Simulation summary

DFT-PBEsol gives Al7As5Sb2 in R3m (at 3 GPa) (remark: without LO-TO splitting) an ω_max(Γ) of 394 1/cm.

DFT (r2SCAN) gives Ba3Lu2In2O9 (barium lutetium indium oxide) in R32, #155 (remark: without LO-TO splitting) an ω_max(Γ) of 692 1/cm.

MACE-MPA-0 (machine-learned potential) gives MgBe5S4Te2 in P3m1, #156 (remark: without LO-TO splitting) an ω_max(Γ) of 576 1/cm.

r2SCAN+rVV10 gives BaCaMnTe3 (barium calcium manganese telluride) in Cmcm, #63 (remark: without LO-TO splitting) an ω_max(Γ) of 220 1/cm.

DFT-PBEsol predicts that NaAg2Cl3 (sodium silver chloride) in I4/mmm, #139 (remark: without LO-TO splitting) has an ω_max(Γ) of 198 1/cm.

DFT-PBEsol gives CsB2NbO6 in R-3m, #166 (remark: without LO-TO splitting) an ω_max(Γ) of 1204 1/cm.

DFT-PBEsol predicts that calcite-type GaBO3 in R-3c (+0.8% uniaxial strain along [0001]) (remark: without LO-TO splitting) has an ω_max(Γ) of 1231 1/cm.

DFT (r2SCAN) predicts that LaTaO4 (lanthanum tantalum oxide) in C2/c, #15 (remark: without LO-TO splitting) has an ω_max(Γ) of 803 1/cm. Experiment gives LaTaO4 (P21/c) a highest zone-centre phonon of 832 cm⁻¹ (polycrystal, 97.5% dense, infrared reflectivity fit).

DFT (r2SCAN) predicts that Na2Al2O7B2 in P-31c, #163 (remark: has imaginary modes; without LO-TO splitting) has an ω_max(Γ) of 1285 1/cm.

DFT (r2SCAN) predicts that HfZr3Ag8 intermetallic in Immm, #71 (constrained to the HfZr3Pd8 lattice) (remark: without LO-TO splitting) has an ω_max(Γ) of 236 1/cm.

DFT-PBEsol gives NaBiHf2O6 (sodium bismuth hafnium oxide) in Imm2, #44 (-1% [001] uniaxial strain) (remark: without LO-TO splitting) an ω_max(Γ) of 789 1/cm.

PET-OMat-S (machine-learned potential) predicts that Ba2HfSe4 (barium hafnium selenide) in P21/m, #11 (remark: without LO-TO splitting) has an ω_max(Γ) of 250 1/cm.

MACE-MPA-0 (machine-learned potential) predicts that Pt6Mn5Al intermetallic in C2/m, #12 (remark: not the ground state; without LO-TO splitting) has an ω_max(Γ) of 281 1/cm.

hybrid DFT (HSE06) gives Pd4Au4Ge in I4/mmm (remark: without LO-TO splitting) an ω_max(Γ) of 181 1/cm.

hybrid DFT (HSE06) predicts that Hf3MoRu2 in P4/mmm (remark: without LO-TO splitting) has an ω_max(Γ) of 231 1/cm.

EAM (force field) predicts that B2 FeCo ((111) in-plane biaxial strain of -2%) (remark: without LO-TO splitting) has an ω_max(Γ) of 319 1/cm.

DFT-PBEsol predicts that Ni2Cu4Al intermetallic in R3m, #160 (remark: without LO-TO splitting) has an ω_max(Γ) of 356 1/cm.

DFT-PBEsol predicts that Mg6PtGa2 in P-62m (remark: without LO-TO splitting) has an ω_max(Γ) of 284 1/cm.

vdW-DF2 predicts that zinc-blende MnS (remark: without LO-TO splitting) has an ω_max(Γ) of 260 1/cm. Experimentally, MnS (rock salt, Fm-3m) has a highest zone-centre phonon of 185 cm⁻¹ (infrared reflectance).

DFT-PBEsol predicts that MnCoZn4 in P4/mmm (-2% uniaxial strain along [100]) (remark: without LO-TO splitting) has an ω_max(Γ) of 264 1/cm.

DFT (r2SCAN) predicts that BaZnO2 (barium zinc oxide) in Cmcm, #63 (remark: without LO-TO splitting) has an ω_max(Γ) of 644 1/cm.

DFT (r2SCAN) gives GaGeF5 in Immm, #71 (remark: has imaginary modes; without LO-TO splitting) an ω_max(Γ) of 553 1/cm.

DFT (r2SCAN) gives Cr2LaSi2C in P4/mmm, #123 (-1% [001] uniaxial strain) (remark: without LO-TO splitting) an ω_max(Γ) of 494 1/cm.

PET-OMat-S (machine-learned potential) predicts that Y2Ni3 intermetallic in Cmce, #64 (remark: without LO-TO splitting) has an ω_max(Γ) of 263 1/cm.